NbPd3Zn2 (#123), (110) surface, slab thickness = 8.0 Å | r2SCAN+rVV10 | density of states within about 0.2 eV of the Fermi level 0.530 states/eV per atom
MoTa (#12), (100) surface, slab thickness = 7.9 Å | r2SCAN+SOC (remark: doubtful) | density of states within about 0.2 eV of the Fermi level 0.679 states/eV per atom
AsPd2Rh2Sb (#99) | vdW-DF-cx | density of states within about 0.2 eV of the Fermi level 0.154 states/eV per atom
Nb3Ru (#225) | DFT-PBEsol | density of states within about 0.2 eV of the Fermi level 0.528 states/eV per atom | mean Fermi velocity 5.482 10⁵ m/s | Drude plasma energy (mean over directions) 5.923 eV | resistivity times mean free path, ρλ (mean over directions) 9.626 10⁻¹⁶ Ω m² | energy relative to the P4/mmm structure 3.81 meV/atom
Fe3Hf4Mn (#123), pressurized to 4 GPa | DFT-r2SCAN | density of states within about 0.2 eV of the Fermi level 0.397 states/eV per atom | spin polarisation near the Fermi level -46.11 % | largest spin moment on one atom 0.653 μB
IrCo2PtAl4 (R-3m) | DFT (LDA) | density of states within about 0.2 eV of the Fermi level 0.522 states/eV per atom | spin polarisation near the Fermi level 21.00 % | largest spin moment on one atom 0.486 μB
Mg4Ag5Zn, (110) film, about 9 Å thick, with Al for the outermost Mg | HSE12s | density of states within about 0.2 eV of the Fermi level 0.300 states/eV per atom
Fe2MnPt3 (#123) | DFT-PBEsol (remark: not the ground state) | density of states within about 0.2 eV of the Fermi level 0.921 states/eV per atom | spin polarisation near the Fermi level -50.99 % | elastic constant C11 177.5 GPa | elastic constant C12 268.7 GPa | elastic constant C13 152.9 GPa | elastic constant C33 337.2 GPa
PtReSe2Te2, nanosheet | optB86b-vdW | density of states within about 0.2 eV of the Fermi level 0.522 states/eV per atom
Ba2IrO4 (#10) | DFT-r2SCAN | density of states within about 0.2 eV of the Fermi level 0.271 states/eV per atom | spin polarisation near the Fermi level -95.84 % | shear modulus (Hill average) 35.59 GPa | Young's modulus (Hill average) 92.94 GPa | largest spin moment on one atom 0.481 μB | Poisson's ratio (Hill average) 0.306 [lab value: Ba2IrO4 (I4/mmm): ordered moment = 0.34 μB (for Ir, muon spin rotation)]
AuInSn2 (#160), (11-20) surface, slab thickness = 8.7 Å | DFT-PBEsol (remark: doubtful) | density of states within about 0.2 eV of the Fermi level 0.401 states/eV per atom
HfZrTa2Si2 (Cm) | DFT-r2SCAN | density of states within about 0.2 eV of the Fermi level 0.507 states/eV per atom | Drude plasma energy (mean over directions) 3.962 eV | resistivity times mean free path, ρλ (mean over directions) 14.59 10⁻¹⁶ Ω m²
AgAuPt2Sc4 (#166), (11-20) surface, slab thickness = 4.7 Å | DFT-HSE06 | density of states within about 0.2 eV of the Fermi level 0.684 states/eV per atom
ordered Ge0.5Si2.5C (#25), +1.2% strain applied along the [100] axis | r2SCAN+SOC (remark: doubtful: the average over energy may be far from the value at the Fermi level itself, and can even change the other way) | density of states within about 0.2 eV of the Fermi level 0.034 states/eV per atom
Ag8Al (#139) | r2SCAN+SOC | density of states within about 0.2 eV of the Fermi level 0.264 states/eV per atom
Al3Ir2Nb (#123), lattice fixed to that of NbNi2Al3 | DFT (LDA) | density of states within about 0.2 eV of the Fermi level 0.218 states/eV per atom